DFT results

1. SnMo6S8 (R-3), neutral S vacancy, S-rich: DFT (r2SCAN) formation energy 2.74 eV
2. Pbcn CaB2O4(101) on Pnma BiF3(010): r2SCAN+rVV10 with HSE06 band edges valence offset (film less substrate) 0.58 eV
3. ZrVCo (Imma): DFT (r2SCAN) permittivity at 633 nm (ε1) -2.4, permittivity at 633 nm (ε2) 31
4. BaNiO3 (P63cm): DFT (r2SCAN) theoretical least direct gap 1.74 eV
5. AgCuF6 (P312), sheared by +3.6% between the [11-20] and [1-100] axes: DFT (PBEsol) magnetic moment 0.00 μB/atom
6. Hg3SSe2 (C2/c): DFT (PBEsol) lowest optical phonon at the zone centre (negative if imaginary) -44.56 cm⁻¹
7. HgWO4 (C2/c): r2SCANh volume 13.6 Å³/atom [measured: volume = 13.47 Å³/atom (295 K, diffraction)]
8. tetragonal ZrO2, O(i), in the growth limit that most favours this defect: r2SCAN with HSE06 band edges formation energy with Fermi level at valence band top (charge +3) -0.35 eV, formation energy with Fermi level at valence band top (charge +2) 0.04 eV, formation energy with Fermi level at valence band top (charge +1) 2.05 eV, formation energy with Fermi level at valence band top (charge 0) 3.10 eV, formation energy with Fermi level at valence band top (charge -1) 5.84 eV
9. ordered Rb0.5K0.5AgBr2 (I222): r2SCAN+rVV10 quadrupole coupling size (K) 1.05 MHz, highest NQR line (K) 0.559 MHz, field gradient Vzz (Ag) -15.0 ×10²¹ V/m², field gradient's asymmetry (Ag) 0.37, field gradient Vzz (Br) 23.7 ×10²¹ V/m², field gradient's asymmetry (Br) 0.12
10. Ti2Ta2S5Se3 (P3m1), at 3 GPa: r2SCAN+D3(BJ) lattice constant a 3.389 Å, density 6.226 g/cm³, mean distance to the nearest neighbour 2.455 Å, mean distance from the Ti site to its 6 nearest neighbours 2.456 Å
11. V3Mn4Ge (Pmmm): DFT (r2SCAN) resistivity times mean free path along worst axis 26.3 ×10⁻¹⁶ Ω m², spin polarisation of current 95 %
12. Ir4Zn2InSn (P4/mmm): DFT (r2SCAN) shear modulus 83.0 GPa, Young's modulus 221 GPa, Poisson ratio 0.33, density 15.5 g/cm³, hydrostatic bulk modulus 218 GPa, universal anisotropy index 0.28